Formula	Symmetry	Method	Result	experimental value
MnO₂ (manganese dioxide)	Pbcn	HSE06	computed direct band gap 2.50 eV	MnO2 (P42/mnm): band gap = 0.26 eV (powder)
GeSi8	F-43m	HSE06	computed direct band gap 1.22 eV; computed E_g (with SOC) 1.08 eV; density ρ 2.69 g/cm3; energy above the convex hull of competing phases 5 meV/atom	-
CsAtO₃	R3m	HSE06	computed direct band gap 3.22 eV; computed E_g (with SOC) 2.31 eV; computed lowest direct bandgap including spin-orbit interaction 2.31 eV	-
orthorhombic potassium magnesium chloride	-	HSE06	computed direct band gap 6.13 eV; computed E_g (with SOC) 6.12 eV	-
LiAlC	P6₃mc	HSE06+D3	computed direct band gap 4.24 eV; density ρ 2.74 g/cm3; energy above the convex hull of competing phases 156 meV/atom	-
langasite-type STGS	-	r2SCANh	computed direct band gap 5.73 eV	-
Mg2PN3	Cmc21	HSE06	computed direct band gap 5.79 eV; computed E_g (with SOC) 5.07 eV	band gap = 5.0 eV (powder, diffuse reflectance)
La₂AuInSe₅	Cmc2₁	HSE06	computed direct band gap 1.53 eV; computed E_g (with SOC) 1.45 eV; computed lowest direct bandgap including spin-orbit interaction 1.45 eV	-